First-principles data

| Formula | Space group | Case | Theory | Remark | Result | observed |
|---|---|---|---|---|---|---|
| Rb2AgAsS4 | P-1 | - | r2SCAN+rVV10 | - | calculated density 3.65 g/cm³; ΔE vs. competing phases 0 meV/atom; atomization energy per atom 3.29 eV per atom | - |
| tetragonal NaInTe₂ | I4/mcm | - | r2SCAN+rVV10 | - | lowest optical phonon frequency at Γ 48 1/cm; ω_max(Γ) with LO–TO splitting 194 1/cm | - |
| tetragonal Mn₄Al | P4₁2₁2 | transition: Néel | r2SCAN disordered spins | - | molecular-field Néel point from a spin-disorder calculation 948 K | - |
| Co2B | I4/mcm | - | LDA | - | heat of formation -0.33 eV per atom | - |
| tetragonal LaVO₄ | I4₁/amd | - | PBEsol | without LO-TO splitting | highest optical phonon frequency at Γ 869 1/cm | LaVO4 (monazite, P21/c): highest zone-centre phonon 881 cm⁻¹ (infrared) |
| monoclinic GdSBr | P2₁/c | - | r2SCAN | - | maximum atomic magnetic moment μ_max 6.97 μB; saturation magnetisation μ_0M_s 0.00 T; magnetic energy difference ΔE = E_other − EFM (lowest-energy other order) -1 meV per magnetic atom | - |
| rhombohedral KIn(CO₃)₂ | R-3 | - | HSE06 | - | atomic volume 13.4 Å3/atom | - |
| w-BN | - | -0.8% biaxial strain in the (11-20) plane | GW (G0W0@PBEsol) | - | calculated lowest direct band-gap energy E_dir 10.30 eV | BN (hexagonal (h-BN), P63/mmc): smallest direct gap 6.45 eV (film, doped, 300 K, photocurrent excitation spectroscopy) |
| rhombohedral AgPaSe₃ | R-3 | - | r2SCAN+D4 | - | calculated minimum direct band gap 1.37 eV | - |
| rock-salt AgCl | Fm-3m | - | PBEsol | - | a 5.449 Å; calculated density 5.883 g/cm³; average nearest-neighbour interatomic distance 2.725 Å | a = 5.55 Å (cubic), density 5.5 g/cm³ (cerargyrite, specific gravity, rounded) |
| tetragonal (PCl₄)(SeCl₅) | P4/nmm | - | HSE06 | - | calculated minimum direct band gap 1.53 eV | - |
| cubic TaMnCo₂ | Fm-3m | - | r2SCAN | - | maximum atomic magnetic moment μ_max 3.56 μB; saturation magnetisation μ_0M_s 1.33 T; magnitude of the spin polarization at the Fermi level 81 %; magnetic energy difference ΔE = E_other − EFM (lowest-energy other order) 115 meV per magnetic atom | - |
| L12 ScAl₃ | - | +0.8% biaxial strain in the (111) plane | PBEsol | - | a 4.089 Å; calculated density 3.059 g/cm³; average nearest-neighbour interatomic distance 2.880 Å; minimum first-shell coordination distance d_min of Sc 2.880 Å; maximum distance from Sc to its first-shell neighbors 2.902 Å; lattice strain perpendicular to the (111) planes -0.375 % | unstrained ScAl3 (L12 ordered cubic, Pm-3m): a = 4.103 Å (300 K); unstrained ScAl3 (Pm-3m): density 3.032 g/cm³ (X-ray density) |
| B2 CoAl | Pm-3m | - | LDA | - | atomic volume 10.9 Å3/atom | - |
| monoclinic PbBeSiO₄ | Cc | - | PBEsol | - | calculated minimum direct band gap 4.02 eV | - |
| hexagonal YMgAl | P-62m | - | LDA | - | net spin moment 0.00 Bohr magnetons per atom | - |
| triclinic Mg₂ScTaO₆ | P-1 | - | HSE06 | - | calculated E_gap 5.78 eV | - |
| cubic LuH₂ | Fm-3m | on the lattice of LaH2 | LDA | - | electronic DOS in a window of about ±0.2 eV centered on the Fermi energy 0.259 states/eV per atom; average vF 6.005 10⁵ m/s | - |
| rock-salt ScS | Fm-3m | - | PBEsol | doubtful | bulk resistivity at room temperature 27.7 μΩ-cm | resistivity 20 μΩ cm (300 K) |
| tetragonal YAu₂Si₂ | I4/mmm | - | r2SCAN | - | heat of formation -0.60 eV per atom | - |
| orthorhombic Ca₂BC₂N₂(CN) | Imm2 | - | r2SCAN | - | calculated E_gap 0.22 eV | - |
| CdTe | - | +3% uniaxial strain along [001] | PBEsol | - | mh* (harmonic average over directions) 0.126 m0; GH 14.07 GPa; E_VRH 37.83 GPa; ΔE vs. the undeformed cell 2.373 meV/atom; uniaxial stress (tension positive) 0.779 GPa | unstrained CdTe (F-43m): shear modulus 14.2 GPa; unstrained CdTe (zincblende, F-43m): hole mass 0.66 m_e (77 K), Young's modulus 37 GPa |
| trigonal PbSb₂O₆ | P-31m | - | r2SCAN | - | optical dielectric constant calculated with r2SCAN 4.10 | - |
| zinc-blende ZnS | - | - | PBEsol | - | effective mass of electrons 0.17 m0 | electron mass 0.3 m_e (zincblende, 298 K) |
| monoclinic MgSc₂Te₂Br₄ | C2/m | - | r2SCAN+rVV10 | - | net spin moment 0.00 Bohr magnetons per atom | - |
| rhombohedral AcPaC₂ | R-3m | - | r2SCAN | - | calculated density 10.36 g/cm³; ΔE vs. competing phases 175 meV/atom; atomization energy per atom 6.49 eV per atom; electronic DOS g(EF) 0.61 per eV per atom | - |
| cubic Th₇P₈ | Fm-3m | - | r2SCAN | - | fraction of incident solar radiation absorbed by a flat surface 63 %; quasi-static Q_LSPR (−ε1/ε2) at 633 nm 0.00; 633 nm reflectivity 29 %; T_vis (daylight, 10 nm thick film) 50 %; reflectance difference between polarizations at 633 nm 0 points; intermediate principal plasma energy normalized to the largest 1 | - |
| tetragonal CuCd₂AlTe₄ | I-42m | - | HSE06 | - | calculated minimum direct band gap 1.81 eV; calculated density 5.46 g/cm³; ΔE vs. competing phases 14 meV/atom | - |
| monoclinic KIO₃ | Pc | - | r2SCAN+rVV10 | - | G 15.1 GPa; Young's modulus E 39.1 GPa | - |
| cubic ordered BeTe₀.₂₅Se₀.₇₅ | P-43m | - | GLLB-SC | - | calculated lowest direct band-gap energy E_dir 3.411 eV | - |
| In2SeS | R3m | sheet, 2 layers | PBE+D3(BJ) | - | energy of cleavage 0.30 J/m2 | - |
| triclinic Al(OH)₂F | P-1 | - | rev-vdW-DF2 | - | calculated density 2.56 g/cm³; ΔE vs. competing phases 9 meV/atom | Al(OH)2F (zharchikhite, P21/c): density 2.82 g/cm³ (single crystal, X-ray density) |